r2SCAN+D3(BJ) gives magnesium scandium sulfide (MgSc$_{2}$S$_{4}$) (R$\bar{3}$m, no. 166) a lattice parameter a of 3.988 angstrom, a c of 35.85 angstrom, a density of 2.446 g/cm^3, a ⟨d$_{NN}$⟩ of 2.421 angstrom, a min. S–1NN distance of 2.341 angstrom and a distance from sulfur to the furthest atom in its first coordination sphere of 2.468 angstrom.
DFT-PBEsol predicts that RuCo$_{3}$Ni$_{4}$Ge$_{4}$ (P3m1, no. 156) has a lattice parameter a of 4.012 angstrom, a c of 10.03 angstrom, a density of 9.540 g/cm^3 and a ⟨d$_{NN}$⟩ of 2.384 angstrom.
optB86b-vdW gives Ba$_{2}$V$_{4}$Te$_{3}$O$_{18}$ (C2/c, no. 15) a lattice parameter a of 19.913 angstrom, a unit-cell parameter b of 5.554 angstrom, a c of 14.752 angstrom and a beta of 98.89 deg.
DFT (r2SCAN) predicts that TiSiP (P4/nmm, no. 129) (+1% strain applied along the [110] axis) has a lattice parameter a of 3.402 angstrom, a c of 7.698 angstrom, a density of 3.985 g/cm^3, a ⟨d$_{NN}$⟩ of 2.499 angstrom, a min. Si–1NN distance of 2.393 angstrom and a distance from silicon to the furthest atom in its first coordination sphere of 2.693 angstrom.
In the lab, Cr3B4 (Immm) shows a = 2.952, b = 2.986, c = 13.02 Å (diffraction, on the paper's own axes). DFT (r2SCAN) gives Cr$_{3}$B$_{4}$ (Immm, no. 71) a lattice parameter a of 2.914 angstrom, a unit-cell parameter b of 3.069 angstrom and a c of 12.853 angstrom.
In experiments on ZrRh3 (Pm-3m), a = 3.921 Å (Cu3Au type). optB88-vdW predicts that L12 ZrRh$_{3}$ has a lattice parameter a of 3.954 angstrom.
revPBE predicts that double perovskite strontium yttrium tantalate has a lattice parameter a of 5.879 angstrom, a unit-cell parameter b of 5.964 angstrom, a c of 10.201 angstrom and a beta of 124.99 deg.
In experiments on unstrained MgBi2O6 (trirutile, P42/mnm), a = 4.826, c = 9.719 Å (X-ray diffraction). DFT (r2SCAN) predicts that MgBi2O6 (P42/mnm) (-1% biaxial strain in the (001) plane) has a lattice parameter a of 4.794 angstrom, a c of 9.832 angstrom, a density of 7.910 g/cm^3, a ⟨d$_{NN}$⟩ of 2.075 angstrom, a min. O–1NN distance of 2.052 angstrom and a distance from oxygen to the furthest atom in its first coordination sphere of 2.112 angstrom.
DFT (r2SCAN) gives Sr$_{2}$AgHgBi$_{2}$ (P3m1, no. 156) (+0.75% (0001) biaxial strain) a lattice parameter a of 4.954 angstrom, a c of 18.05 angstrom, a density of 7.805 g/cm^3, a ⟨d$_{NN}$⟩ of 3.113 angstrom, a min. Ag–1NN distance of 2.863 angstrom and a distance from silver to the furthest atom in its first coordination sphere of 2.866 angstrom.
r2SCAN+rVV10 predicts that substitutional tellurium on the selenium site (site 5 of 5) in ordered Sn$_{0.5}$Ge$_{0.5}$S$_{0.125}$Se$_{0.875}$ (Pm, no. 6) (site fraction 1/14) has a lattice parameter a of 4.576 angstrom, a unit-cell parameter b of 7.903 angstrom, a c of 11.22 angstrom, a mean distance between the dopant and its 3 nearest neighbours of 2.758 angstrom and a relative change in volume per atom of 1.351 %.
As measured, Mg (P63/mmc) has a = 3.209, c = 5.211 Å (hcp). revPBE gives hcp magnesium a lattice parameter a of 3.224 angstrom and a c of 5.236 angstrom.
DFT (r2SCAN) gives Be3CdHg3S7 (R3m) (+1% uniaxial strain along [0001]) a lattice parameter a of 3.796 angstrom, a c of 69.44 angstrom, a density of 5.553 g/cm^3, a ⟨d$_{NN}$⟩ of 2.271 angstrom, a min. Hg–1NN distance of 2.464 angstrom and a distance from mercury to the furthest atom in its first coordination sphere of 2.552 angstrom.
In the lab, CuGaO2 (R-3m) shows a density of 6.034 g/cm³ (X-ray). DFT (r2SCAN) gives 2H-CuGaO2 (P63/mmc) a lattice parameter a of 2.973 angstrom, a c of 11.46 angstrom, a density of 6.255 g/cm^3 and a ⟨d$_{NN}$⟩ of 1.890 angstrom.
DFT (r2SCAN) gives Tl$_{2}$TaSBr$_{5}$ (I4mm, no. 107) a lattice parameter a of 7.230 angstrom, a c of 10.67 angstrom, a density of 6.083 g/cm^3, a ⟨d$_{NN}$⟩ of 2.737 angstrom and a mean bond length at the Tl site for 12-fold coordination of 3.670 angstrom.
DFT (r2SCAN) predicts that Cr$_{4}$Ga (I4/m, no. 87) has a lattice parameter a of 6.390 angstrom, a c of 2.888 angstrom, a density of 7.820 g/cm^3, a ⟨d$_{NN}$⟩ of 2.449 angstrom and a shortest interatomic distance of 2.420 angstrom.
r2SCAN+rVV10 gives Cs$_{2}$AgF$_{4}$ (Cmce, no. 64) a lattice parameter a of 14.220 angstrom, a unit-cell parameter b of 6.371 angstrom and a c of 6.370 angstrom.
DFT (r2SCAN) gives substitutional phosphorus on the antimony site (site 3 of 3) in ordered In$_{0.2}$Ga$_{0.8}$As$_{0.4}$Sb$_{0.6}$ (R3m, no. 160) (site fraction 1/9) a lattice parameter a of 4.237 angstrom, a c of 51.93 angstrom, a mean distance between the dopant and its 4 nearest neighbours of 2.462 angstrom and a relative change in volume per atom of -2.310 %.
When YAuGe (P63mc) is measured, a = 4.406, c = 7.301 Å (single crystal, 295 K, single-crystal X-ray diffraction). BEEF-vdW gives YAuGe (P6$_{3}$mc, no. 186) a lattice parameter a of 4.506 angstrom and a c of 7.355 angstrom.
DFT (r2SCAN) predicts that substitutional zirconium on the titanium site (13-fold site) in Ti$_{4}$In$_{2}$C (I4$_{1}$/amd, no. 141) (site fraction 1/16) has a lattice parameter a of 4.211 angstrom, a c of 26.10 angstrom, an average nearest-neighbor distance at the doped site of 2.281 angstrom and a relative change in volume per atom of 1.445 %.
DFT (r2SCAN) predicts that Pb3Si13 (R3m) (+1.5% uniaxial strain along [0001]) has a lattice parameter a of 4.010 angstrom, a c of 80.86 angstrom, a density of 4.366 g/cm^3, a ⟨d$_{NN}$⟩ of 2.414 angstrom, a min. Pb–1NN distance of 2.573 angstrom and a distance from lead to the furthest atom in its first coordination sphere of 2.694 angstrom.
DFT (r2SCAN) predicts that Sn$_{5}$GeSi$_{3}$C$_{3}$ (Cm, no. 8) (+1% (010) biaxial strain) has a lattice parameter a of 6.739 angstrom, a unit-cell parameter b of 11.49 angstrom, a c of 6.838 angstrom, a density of 5.219 g/cm^3, a ⟨d$_{NN}$⟩ of 2.238 angstrom and a min. Si–1NN distance of 2.334 angstrom.
DFT (r2SCAN) predicts that substitutional cobalt on the copper site in Pd$_{2}$CuIn (P4/mmm, no. 123) (site fraction 1/8) (remark: doubtful: the run may have ended in a false, metastable or unconverged electronic or spin state) has a lattice parameter a of 4.057 angstrom, a c of 3.710 angstrom, a mean distance between the dopant and its 12 nearest neighbours of 2.789 angstrom and a relative change in volume per atom of 0.134 %.
DFT (r2SCAN) gives Ba$_{2}$ZrSnO$_{6}$ (Fm$\bar{3}$m, no. 225) a lattice parameter a of 8.331 angstrom, a density of 6.668 g/cm^3 and a ⟨d$_{NN}$⟩ of 2.248 angstrom.
DFT-PBEsol predicts that Br substituting for F (site 1 of 2) in In2ZrF6 (C2/m) (1 in 18) (remark: doubtful) has a lattice parameter a of 7.573 angstrom, a unit-cell parameter b of 7.720 angstrom, a c of 6.936 angstrom and a relative change in volume per atom of 5.740 %.
DFT (r2SCAN) gives Lu substituting for Y in YCu4 (I4/mmm) (25% Lu) a lattice parameter a of 5.807 angstrom, a c of 4.469 angstrom, a mean distance between the dopant and its 16 nearest neighbours of 2.960 angstrom and a relative change in volume per atom of -0.975 %.
DFT (r2SCAN) gives substitutional arsenic on the silicon site (10-fold site) in Co$_{2}$AuSi$_{4}$ (R$\bar{3}$m, no. 166) (site fraction 1/16) a lattice parameter a of 3.691 angstrom, a c of 24.70 angstrom, a mean distance between the dopant and its 10 nearest neighbours of 2.542 angstrom and a relative change in volume per atom of 0.754 %.
As measured, KNbO3 (perovskite type) has a density of 4.62 g/cm³ (X-ray cell volume). hybrid DFT (HSE06) gives rhombohedral perovskite potassium niobate a lattice parameter a of 5.671 angstrom, a c of 6.983 angstrom, a density of 4.611 g/cm^3, a ⟨d$_{NN}$⟩ of 2.049 angstrom and a mean bond length at the Nb site for 6-fold coordination of 2.016 angstrom.
In the lab, Cs2CrO4 (Pnma) shows a = 8.363, b = 6.226, c = 11.135 Å (diffraction, on the paper's own axes). BLYP predicts that cesium chromate (Cs$_{2}$CrO$_{4}$) (Pnma, no. 62) has a lattice parameter a of 8.707 angstrom, a unit-cell parameter b of 6.573 angstrom and a c of 11.705 angstrom.
Experiment gives Bi2O2Se (I4/mmm) a = 3.886, c = 12.207 Å (high-resolution X-ray diffraction). revTPSS gives bismuth oxyselenide (Bi$_{2}$O$_{2}$Se) (I4/mmm, no. 139) a lattice parameter a of 3.895 angstrom and a c of 12.165 angstrom.
hybrid DFT (HSE06) predicts that Na$_{2}$AgTlF$_{6}$ (R3, no. 146) has a lattice parameter a of 5.872 angstrom, a c of 15.57 angstrom, a density of 5.059 g/cm^3, a ⟨d$_{NN}$⟩ of 2.218 angstrom, a min. Tl–1NN distance of 2.155 angstrom and a distance from thallium to the furthest atom in its first coordination sphere of 2.197 angstrom.
DFT (r2SCAN) predicts that substitutional zirconium on the hafnium site in HfNb$_{3}$WC$_{5}$ (R3m, no. 160) (site fraction 1/4) has a lattice parameter a of 3.178 angstrom, a c of 38.85 angstrom, a mean distance between the dopant and its 6 nearest neighbours of 2.307 angstrom and a relative change in volume per atom of 0.341 %.
hybrid DFT (HSE06) predicts that Fe$_{3}$As$_{2}$O$_{8}$ (P$\bar{1}$, no. 2) (+1% (001) biaxial strain) has a lattice parameter a of 5.257 angstrom, a unit-cell parameter b of 5.461 angstrom, a c of 6.743 angstrom, a density of 4.376 g/cm^3, a ⟨d$_{NN}$⟩ of 1.753 angstrom and a min. As–1NN distance of 1.667 angstrom.